Simulation summary

Q: What does r²SCAN give for IrSi3As2 (P1) (remark: signs depend on the cell's orientation)?
A: The piezoelectric stress coefficient (e31) is -0.11 C/m², the piezoelectric stress coefficient (e32) is 0.02 C/m², the piezoelectric stress coefficient (e33) is 0.00 C/m², the piezoelectric stress coefficient (e34) is -0.04 C/m², the piezoelectric stress coefficient (e35) is 0.02 C/m² and the piezoelectric stress coefficient (e36) is 0.04 C/m².

Task: estimate the r²SCAN result for CaScCo4 (F-43m).
Answer: site moments (Ca) -0.20 μB, site moments (Sc) -0.54 μB and site moments (Co) 1.70 μB

Q: What does r²SCAN with HSE06 band edges give for N on O's site in BaIn2O4 (P21/c) (site 4e at 0.46 0.6 0.19, in the growth that favours it most)?
A: The formation energy with Fermi level at valence band top (charge +2) is 0.33 eV, the formation energy with Fermi level at valence band top (charge 0) is 2.57 eV and the formation energy with Fermi level at valence band top (charge -1) is 4.16 eV.

Q: What does LDA give for Ba3Sc4O9 (R-3m) (remark: doubtful)?
A: The electron effective mass is 1.52 electron masses.

Q: What does r²SCAN give for Fe4RhAu (F-43m)?
A: The bulk modulus is 181 GPa.

Q: What does BEEF-vdW give for VIr2Rh (P4/mmm) (+2% biaxial strain in the (110) plane)?
A: The volume is 14.5 Å³ per atom.

Task: estimate the r²SCAN result for K2Li2GeO4 (P-1).
Answer: distance to the next valence band 0.03 eV

Q: What does r²SCAN give for a silicon atom occupying a phosphorus lattice site (Si(P)) in H2MnPCO6 (C2/m) (1 in 4)?
A: The lattice constant a is 6.018 Å, the lattice constant b is 14.76 Å, the lattice constant c is 5.522 Å, the mean distance from the doped site to its 4 nearest neighbours is 1.629 Å and the change in volume per atom is -1.082 %.

Q: What does r²SCAN give for CrAu6Ga (Fmmm)?
A: The electrons per atom (filled shells, Ga 4p) is 2.5 and the band centre from the Fermi level (filled shells, Ga 4p) is -4.30 eV.

Task: estimate the DD-RSH-CAM result for Bi2Te2Se (C2/m).
Answer: calculated band gap 0.55 eV
Experimentally, Bi2Te2Se (kawazulite, rhombohedral tetradymite-type, R-3m) has a band gap of 0.3 eV (single crystal, 295 K, infrared reflectance with Kramers-Kronig analysis).

Q: What does HSE06 give for NbMo2Al9 (Fmmm)?
A: The lowest optical phonon at the zone centre (negative if imaginary) is -132.2 cm⁻¹.

Task: estimate the r²SCAN+rVV10 result for SrAsSe2F (P4/nmm).
Answer: density 5.16 g/cm³